First-principles data

| Formula | Space group | Case | measured | Method | Result |
|---|---|---|---|---|---|
| PdRh | P4/mmm | - | - | r2SCAN | DOS near EF (about ±0.4 eV) 1.580 states/eV per atom |
| BaSi2S5 | C2 | - | - | HSE06 | theoretical lowest direct bandgap 3.63 eV |
| B3CrV | Cmcm | - | - | r2SCAN | density 5.64 g/cm³; formation energy with respect to competing phases 5 meV per atom; cohesive energy (E_coh) 5.98 eV per atom |
| Fe2NaPt3 | P6/mmm | - | - | r2SCAN | density 11.59 g/cm³; formation energy with respect to competing phases 141 meV per atom; cohesive energy (E_coh) 4.78 eV per atom; density of states at the Fermi level 0.61 per eV per atom |
| NiRb2Sb2 | Cmcm | - | - | r²SCAN+rVV10 | formation energy -0.42 eV per atom |
| O3SbTl | R-3 | - | - | r2SCAN | electron effective mass 1.19 m_0 |
| La3PtIn5 | P-62m | - | - | r2SCAN | r2SCAN square-wire resistivity ρ (w = 8 nm, T = 300 K) 118.3 μΩ·cm |
| LiH | Fm-3m | - | Poisson's ratio 0.106 (isotropic average of measured elastic constants), longitudinal speed of sound 10.67 km/s (polycrystal, 298 K, 6Li isotope, ultrasound), transverse speed of sound 6.83 km/s (polycrystal, 298 K, 7Li isotope, Voigt average of single-crystal constants, ultrasound), Debye temperature 953 K (0 to 300 K, calorimetric, 7LiH, average over temperature range) | PBE | Hill-averaged Poisson ratio 0.078; isotropic aggregate VP 10.65 km s⁻¹; transverse sound velocity vt of the polycrystalline aggregate 7.202 km s⁻¹; θD from the mean sound velocity 1167 K |
| Eu2I2Mn2S3 | P-3m1 | - | - | PBE | volume 27.3 Å3/atom |
| NaCu2Si | R-3m | - | - | PBEsol | bulk resistivity at room temperature 10.3 μΩ·cm |
| NaW4O8 | I4/m | - | - | r²SCAN, from the Fermi surface | average unscreened plasma frequency 1.72 eV |
| NaTaO3 | R3c | - | - | r²SCAN, of the electrons alone | refractive index 2.151; linear birefringence 0.002 |
| Hf2TaC2N | P-3m1 | - | - | PBE | volume 11.9 Å3/atom |
| GaSSeTl | P3m1 | two-dimensional (2D) nanosheet, 4 layers | - | SevenNet-0+D3(BJ) (machine-learned potential) | cleavage energy Ecl 0.43 J/m² |
| cubic H2Ti | - | - | volume 7.42 Å³/atom (diffraction) | PET-OMAD-S (machine-learned potential) | volume 7.0 Å3/atom |
| B8Co2LuMg | Amm2 | - | - | r2SCAN | theoretical energy gap 0.00 eV |